Simulation summary

r2SCAN meta-GGA gives Gd₂TaO₅ [P1̄] (remark: the magnetic order is undecided) a largest atomic moment of 6.85 μB, a magnetisation of 0.00 T and a lead of parallel spins over the best other order of -4 meV per magnetic atom.

r2SCAN meta-GGA gives MgNi₃Fe₅Cr₃O₁₆ [R3m] a largest atomic moment of 3.71 μB, a magnetisation of 0.00 T and a lead of parallel spins over the best other order of -218 meV per magnetic atom.

r2SCAN meta-GGA predicts that NaFeB₂O₆ [C2/c] has a largest atomic moment of 2.00 μB, a magnetisation of 0.00 T and a lead of parallel spins over the best other order of -22 meV per magnetic atom.

r²SCAN+U gives ZrWO₄ [P2/c] a largest atomic moment of 0.94 μB, a magnetisation of 0.00 T and a lead of parallel spins over the best other order of -1 meV per magnetic atom.

HSE06 hybrid DFT predicts that K₃V₂O₆ [Cmmm] has a largest atomic moment of 0.67 μB and a magnetisation of 0.00 T.

r2SCAN meta-GGA predicts that TiNb [Pm-3m] has a largest atomic moment of 0.92 μB, a magnetisation of 0.00 T, a size of the spin polarisation at Fermi level of 0.00 % and a lead of parallel spins over the best other order of -38.4 meV per magnetic atom.

r2SCAN meta-GGA predicts that Na₂Cu₅Si₄O₁₄ [P1̄] has a largest atomic moment of 0.68 μB, a magnetisation of 0.00 T and a lead of parallel spins over the best other order of -14 meV per magnetic atom.

r2SCAN meta-GGA predicts that Cr2Te3 [P-31c] has a largest atomic moment of 3.36 μB, a magnetisation of 0.55 T, a size of the spin polarisation at Fermi level of 77 % and a lead of parallel spins over the best other order of 34 meV per magnetic atom. As measured, Cr2Te3 (P-31c) has an ordered moment of 2.6 μB (trigonal, Cr-deficient NiAs-type, for Cr, neutron diffraction) and a net moment of 0.8 μB/atom (from magnetisation measurements).